{"compound": "Mg4CuGa5", "space_group": "I4", "method": "r2SCAN", "colour CIELAB (L*)": 86, "colour CIELAB (a*)": 1, "colour CIELAB (b*)": -3, "colour CIELAB (C*)": 3}
{"compound": "Al8CaMn4(100)", "space_group": "I4/mmm", "system": "CaAl4 termination above Al", "method": "r2SCAN", "work function [eV]": 4.08}
{"compound": "O13P4W", "space_group": "P-1", "method": "r²SCAN+rVV10", "bulk modulus [GPa]": 33}
{"compound": "BaGaLi2", "space_group": "R-3m", "method": "r²SCAN+D3(BJ)", "remark": "doubtful: it includes the strain energy of another functional's geometry", "energy of formation [eV/atom]": -0.21}
{"compound": "Ag7Al5Ca", "space_group": "Imm2", "method": "r2SCAN", "states at the Fermi level per eV per atom of its element (Ca 3d)": 0.52, "states at the Fermi level per eV per atom of its element (Ag 4d)": 0.048, "states at the Fermi level per eV per atom of its element (Al 3p)": 0.30}
{"compound": "B3Na3O9Sc2", "space_group": "R-3c", "method": "r2SCAN", "mean Bader charge (Na) [e]": 0.89, "mean Bader charge (Sc) [e]": 2.15, "mean Bader charge (B) [e]": 2.41, "mean Bader charge (O) [e]": -1.58}
{"compound": "InRb2ScTe4", "space_group": "I-42m", "method": "r²SCAN+rVV10", "energy of formation [eV/atom]": -1.12}
{"compound": "Cs2NpPu2Se6", "space_group": "C2/m", "method": "r²SCAN+rVV10", "energy above hull [meV/atom]": 1, "cohesive energy [eV/atom]": 4.51, "density [g/cm³]": 6.17}
{"compound": "FeLaP2Rh", "space_group": "I-4m2", "method": "r2SCAN", "energy of formation [eV/atom]": -1.03}
{"compound": "Pt3W2", "space_group": "I4/mmm", "system": "constrained to the Cr2Pt3 lattice", "method": "HSE06", "remark": "doubtful: it relaxed to a cell whose proportions differ from the given one's by over 8%", "computed band gap [eV]": 0.00}
{"compound": "C4N5Rb", "space_group": "P21/c", "method": "r2SCAN", "elastic constant (C46) [GPa]": 0.6}
{"compound": "AgGe4Rb3", "space_group": "Pmmn", "method": "r2SCAN", "electron mass (along c) [m_e]": 0.43, "electron mass (along a) [m_e]": 0.69, "electron mass (along b) [m_e]": 0.70}
{"compound": "MgPdRhY", "space_group": "F-43m", "system": "constrained to the MgYPdAu lattice", "method": "M06-SX", "mean Fermi velocity [10⁵ m/s]": 6.966}
{"compound": "CaI2(0001) on Sr2NI(10-14)", "method": "r²SCAN+rVV10 with HSE06 band edges", "valence offset (film less substrate) [eV]": -2.99, "conduction offset (film less substrate) [eV]": -1.51}
{"compound": "As2Mg", "space_group": "I4122", "system": "arsenic vacancy, at the chemical potential limit most favorable to the defect", "method": "r²SCAN with HSE06 band edges", "formation energy with Fermi level at valence band top (charge +3) [eV]": 1.44, "formation energy with Fermi level at valence band top (charge +2) [eV]": 1.32, "formation energy with Fermi level at valence band top (charge +1) [eV]": 0.97, "formation energy with Fermi level at valence band top (charge 0) [eV]": 2.18, "formation energy with Fermi level at valence band top (charge -1) [eV]": 3.05, "formation energy with Fermi level at valence band top (charge -2) [eV]": 5.19}
{"compound": "IrPt2Sn4", "space_group": "R-3m", "method": "r2SCAN", "volume [Å³/atom]": 21.0}
{"compound": "B2NbO6Rb", "space_group": "Pmn21", "method": "r2SCAN", "electron mass (along b) [m_e]": 0.79, "electron mass (along c) [m_e]": 1.4, "electron mass (along a) [m_e]": 2.2}
{"compound": "Al2Pd2Ti3", "space_group": "R-3m", "method": "r2SCAN", "volume [Å³/atom]": 15.8}
{"compound": "langasite-type Ga5La3O14Sn", "method": "r2SCAN", "hole mass (in the ab plane) [m_e]": 3.6, "hole mass (along c) [m_e]": 9.8}
{"compound": "AcBrO2Pb", "space_group": "I4mm", "method": "r²SCAN+rVV10", "mean electron mass [m_e]": 0.44}
{"compound": "Al5N3O3", "space_group": "Pmm2", "system": "hole transport", "method": "r²SCAN + spin-orbit coupling", "highest power factor over relaxation time (300 K) [×10¹⁰ W/(m K² s)]": 18, "highest power factor over relaxation time (600 K) [×10¹⁰ W/(m K² s)]": 24, "highest power factor over relaxation time (900 K) [×10¹⁰ W/(m K² s)]": 27}
{"compound": "GeNi2", "space_group": "P63/mmc", "system": "uniaxial strain ε = -1.6% along [11-20]", "method": "r2SCAN", "density of states within about 0.2 eV of the Fermi level [states/eV per atom]": 0.583, "energy relative to the unstrained cell [meV/atom]": 1.357, "uniaxial stress, positive in tension [GPa]": -2.158}
{"compound": "chalcopyrite AlCuS2", "system": "uniaxial strain ε = +3% along [001]", "method": "r²SCAN+D3(BJ)", "static permittivity": 7.9, "experiment": "unstrained AlCuS2 (I-42d): static permittivity = 7"}
{"compound": "CoLu2O14S2Te2", "space_group": "P-1", "system": "300 K", "method": "r²SCAN+U", "frequency below which heat is carried (50%) [cm-1]": 38, "frequency below which heat is carried (90%) [cm-1]": 114}